First-principles data

| crystal | symmetry | system | method | volume [Å³/atom] | experiment |
|---|---|---|---|---|---|
| barium palladium oxide BaPdO$_{2}$ | P4/mmm, no. 123 | - | r²SCAN | 15.9 | - |
| tetragonal barium peroxide | - | - | vdW-DF2 | 18.3 | volume = 16.52 Å³/atom (diffraction) |
| zinc-blende cadmium selenide | F$\bar{4}$3m, no. 216 | ε_[001] = -1.6%, uniaxial | rSCAN | 28.7 | unstrained CdSe (P63mc): volume = 28.05 Å³/atom (diffraction) |
| cubic boron arsenide | F$\bar{4}$3m, no. 216 | ε_[110] = -0.75%, uniaxial | optB88-vdW | 14.0 | unstrained BAs (F-43m): volume = 13.63 Å³/atom (diffraction) |
| Pd$_{2}$Li$_{4}$HF | P$\bar{3}$m1, no. 164 | - | r²SCAN | 10.9 | - |
| Ti$_{3}$BPb | Pm$\bar{3}$m, no. 221 | - | GGA-PBEsol | 15.9 | - |
| Heusler Co$_{2}$MnTi | Fm$\bar{3}$m, no. 225 | - | r²SCAN | 12.5 | - |
| CaLa5Al2 | Amm2 | - | r²SCAN | 31.1 | - |
| barium tin hydride Ba$_{3}$SnH$_{5}$ | R$\bar{3}$m, no. 166 | - | r²SCAN | 23.8 | - |
| cesium indium fluoride CsInF$_{3}$ | Fm$\bar{3}$m, no. 225 | - | r2SCAN+rVV10 | 20.2 | - |
| tantalum hafnium carbide Ta$_{3}$HfC$_{4}$ | Pm$\bar{3}$m, no. 221 | - | GGA-PBEsol | 11.2 | - |
| bismuth magnesium iodide Bi$_{2}$MgI$_{2}$ | R$\bar{3}$m, no. 166 | - | r2SCAN+rVV10 | 36.1 | - |
| CaMgTl$_{2}$ intermetallic | Fm$\bar{3}$m, no. 225 | - | r²SCAN | 25.9 | - |
| AlB2-type niobium diboride | P6/mmm, no. 191 | ε_[11$\bar{2}$0] = -2%, uniaxial | PET-MAD-S 1.6 (machine-learned potential) | 9.2 | - |
| barium lead titanium oxide Ba$_{2}$PbTiO$_{6}$ | Fm$\bar{3}$m, no. 225 | - | GGA-PBE | 14.5 | - |
| Pa$_{3}$Tc$_{3}$Ga$_{8}$ intermetallic | Immm, no. 71 | - | r²SCAN | 18.1 | - |
| vanadyl hydroxide | Amm2, no. 38 | - | r2SCAN+D4 | 8.3 | - |
| zinc-blende AlAs | F-43m | +0.5% uniaxial strain along [001] | PET-MAD-S 1.6 (machine-learned potential) | 23.0 | unstrained AlAs (F-43m): volume = 22.67 Å³/atom (diffraction) |
| Zn$_{2}$AsO$_{4}$H | P1, no. 1 | - | r²SCAN | 14.9 | - |
| ordered Cd$_{0.5}$Hg$_{0.5}$Se | P$\bar{4}$m2, no. 115 | - | Stillinger-Weber (force field) | 27.9 | - |
| 3C-silicon carbide | - | ε_[110] = +2%, uniaxial | r²SCAN | 10.5 | unstrained SiC (F-43m): volume = 10.35 Å³/atom (diffraction) |
| wurtzite boron phosphide | P6$_{3}$mc, no. 186 | under 3 GPa pressure | vdW-DF-cx | 11.7 | BP (F-43m) at ambient pressure: volume = 11.77 Å³/atom (diffraction) |
| uranium cobalt carbide UCoC$_{2}$ | P4/nmm, no. 129 | - | GGA-PBE | 11.0 | - |
| ZnCl2 | Pna21 | - | rev-vdW-DF2 | 24.7 | ZnCl2 (P21/c): volume = 25.10 Å³/atom (diffraction) |
| CuAlGeSe4 | I-4 | - | r2SCAN+rVV10 | 22.9 | - |
| rubidium tungsten fluoride Rb$_{3}$W$_{2}$F$_{9}$ | R3m, no. 160 | - | r2SCAN+U | 17.4 | - |
| InCsPo$_{2}$ | I4/mcm, no. 140 | - | r2SCAN+rVV10 | 41.1 | - |
| MoK$_{2}$Br$_{4}$F$_{2}$ | I4/mmm, no. 139 | - | r2SCAN+rVV10 | 26.2 | - |
| Au$_{2}$K Laves phase | - | - | LDA | 21.2 | volume = 22.34 Å³/atom (diffraction) |
| La$_{2}$SbI$_{2}$ | R$\bar{3}$m, no. 166 | - | rev-vdW-DF2 | 38.7 | - |
| CuAu I | - | - | PET-MAD-S 1.6 (machine-learned potential) | 14.6 | volume = 14.39 Å³/atom (diffraction) |
| rubidium fluosilicate | Fm$\bar{3}$m, no. 225 | - | r²SCAN | 16.5 | - |